According to r2SCAN+rVV10, LiLaIn2Cl6 [C2/m] has a formation energy of -1.90 eV/atom.
According to HSE06, La2NiTiO6 [R-3] (remark: not the ground state) has a formation energy of -3.13 eV/atom.
According to HSE06, the point defect Ta(Y) in scheelite-type YTaO4 (remark: further charges may be stable) has a trap level Et − Ev (2+/1+) of 3.98 eV, a trap depth Ec − Et (2+/1+) of 2.08 eV, a trap level Et − Ev (1+/0) of 5.20 eV and a donor ionization energy (1+/0) of 0.85 eV.
At the r²SCAN level, PbCePa2O8 [I-4m2] shows a minimum Pa–O interatomic distance of 2.30 Å, a minimum Ce–O interatomic distance of 2.38 Å and a minimum Pb–O interatomic distance of 2.50 Å.
According to r2SCAN+rVV10, RbTlInCl6 [P312] has an absolute local spin moment on Tl including SOC of 0.29 μB.
According to r2SCAN+rVV10 with HSE06 band edges, a film of Ti5Si3 (10-10) on Zr3GeO8 (001) (remark: this method failed a lab check: a barrier's change between two metals on one substrate) has an electron Schottky barrier of 1.20 eV and a hole Schottky barrier of 4.51 eV.
According to r2SCAN+rVV10, a Hf2Te (001)/NdSe (100) junction has a work of separation per unit area of 0.95 J m-2, a closest atomic contact across the interface of 2.93 Å and a Φ(Hf2Te) − Φ(NdSe) of 0.97 eV.
According to r2SCAN+rVV10, Cs2MgI3Br [Immm] has a convex hull distance ΔE_hull of 21 meV atom⁻¹, a cohesive energy Ec of 2.97 eV/atom, a mass per unit volume of 4.23 g/cm^3 and an E_form (SOC) of -1.639 eV/atom.
At the r²SCAN level, KZn(BH4)3 [R3] shows a no of 1.528 and a n (E ∥ c) of 1.446.
According to r²SCAN, Mg2AgZnGa [P21/m] has an average net Bader charge per Mg atom of 1.54 e, an average net Bader charge per Ag atom of -1.61 e, an average net Bader charge per Zn atom of -0.91 e and an average net Bader charge per Ga atom of -0.56 e.
According to r²SCAN, a (0001) slab of Ta4Au2C3 [P-3m1] has an E_vac − EF of 4.40 eV.
According to r²SCAN, Ni5Ir [Cm] has a N(EF) with SOC of 1.39 per eV per atom and a cohesion energy calculated with SO coupling of 4.82 eV/atom.
At the r2SCAN+rVV10 level, KInPu2Cl8 [P2/m] shows an effective density of states at the valence band edge at 300 K of 9.9e+19 per cm³, a VB1–VB2 splitting in the spin channel of the VBM of 0.08 eV and an energy spacing ΔE between the α- and β-spin valence-band tops of 0.31 eV.
At the HSE06 level, 3R-LiTiS2 [R-3m] shows a max. abs. magnetic moment per Ti atom (within atomic spheres) of 0.79 μB.
At the r2SCAN+rVV10 level, Pb2HgO2I2 [C2/m] (T = 300 K) shows a frequency below which phonons contribute 50% of κL in 100 nm grains of 39 1/cm and a frequency below which phonons contribute 90% of κL in 100 nm grains of 98 1/cm.
According to MS0, Mo3Se2Te4 [P3m1] (remark: doubtful: it includes the strain energy of another functional's geometry) has a formation energy of -0.37 eV/atom.
At the r2SCAN+rVV10 level, a Ta2O5 (111)/bcc W (100) junction (remark: an idealized interface; this method failed its lab check) shows an ion-relaxed inverse interfacial capacitance Ci⁻¹ of 0.0 m²/F and an EOT increase with ions allowed to relax of 0.0 Å.
At the TASK level, CuSiBiS [R3m] shows a strong-absorption onset (α = 10 μm⁻¹) of 2.000 eV, a power reflection coefficient at 589 nm of 35.30 %, an index of refraction n for 589 nm light of 3.817, an extinction coefficient k at 589 nm of 0.627, an index of refraction n for 193 nm light of 2.043 and an extinction coefficient k at 193 nm of 1.859.
According to HSE06, C8H18N2O12Se2V2 [P-1] has a max. abs. magnetic moment per V atom (within atomic spheres) of 0.71 μB and a max. abs. magnetic moment per O atom (within atomic spheres) of 0.10 μB.
According to r2SCAN + SOC, electrons in Ruddlesden-Popper Sr2SnO4 [I4/mmm] has a thermopower at 900 K for a doping level of 1e+18 cm⁻³ of -510 μV K⁻¹, a thermopower at 900 K for a doping level of 1e+19 cm⁻³ of -314 μV K⁻¹ and a thermopower at 900 K for a doping level of 1e+20 cm⁻³ of -138 μV K⁻¹.
At the vdW-DF3-opt1 level, the point defect V(S)⁰ (site 5 of 5) in Cd6HgS5Se2 [R3m] (42-atom supercell, referenced to the pure elements) (remark: doubtful: it includes the strain energy of another functional's geometry) shows an E_form of 2.87 eV.
At the HSE06 level, CsTlHgCl6 [P312] shows a calculated band-gap energy of 3.37 eV.
At the r²SCAN level, hexagonal perovskite RbMgH3 [P63/mmc] shows a mean atomic volume of 14.3 Å³ per atom.
At the DD-PBE0 level, SnSi3O6 [R3] (on the lattice of SnGe3O6) shows a calculated smallest direct gap of 3.314 eV.
At the HSE06 level, In on Ti's site in amorphous SrTiO3 (mean over sites) (remark: this method failed its lab check; a learned potential made the glass; the carrier often lies away from the defect) shows a trap level Et − Ev (1−/2−) of 4.30 eV and a trap depth Ec − Et (1−/2−) of 0.50 eV.
At the r2SCAN+rVV10 level, a Ni2Si (100)/ScN (100) junction shows a closest atomic contact across the interface of 1.89 Å and an interfacial dipole shift of 1.16 eV.
According to r²SCAN, Nb3B3C [Cmcm] has a resistivity ρ at 300 K of 29.0 uOhm cm.
According to r²SCAN, a (110) slab of ScSbSe [P4/nmm] (t_film = 10.7 Å) has a D(E) averaged from about 0.2 eV below to about 0.2 eV above EF of 0.441 states/eV per atom.
At the r2SCAN with HSE06 band edges level, the point defect O(i) in Ga2O3 [Pbcn] (at the chemical potential limit most favorable to the defect) shows a defect formation energy at the valence band maximum (q = +2) of 1.92 eV, a defect formation energy at the valence band maximum (q = +1) of 2.99 eV, a defect formation energy at the valence band maximum (q = 0) of 4.24 eV, a defect formation energy at the valence band maximum (q = -1) of 8.02 eV and a defect formation energy at the valence band maximum (q = -2) of 11.10 eV.
At the r2SCAN with HSE06 band edges level, interstitial H in Lu(SeO3)F [P21/m] shows a zero-phonon energy for hole capture at a centre of charge 0 of 2.78 eV, a lattice reorganization energy λ (h⁺ capture, initial q = 0) of 1.82 eV, a mean phonon energy ħω for hole capture at q = 0 of 43 meV, a lower bound on the Huang–Rhys factor S for hole capture in charge state 0 of 42.3, a classical energy barrier for hole capture by multiphonon emission at charge 0 of 0.13 eV and a photoluminescence peak energy for radiative recombination of a valence-band hole with the defect in charge state 0 of 0.97 eV.
According to r²SCAN, RuP3O9 [C2/c] (remark: has imaginary modes; without LO-TO splitting) has a highest Γ-point phonon frequency of 1287 1/cm.
According to AM05, CaO has a mean atomic volume of 13.7 Å³ per atom. In experiments on it, the volume is 13.95 Å³/atom (298 K, diffraction).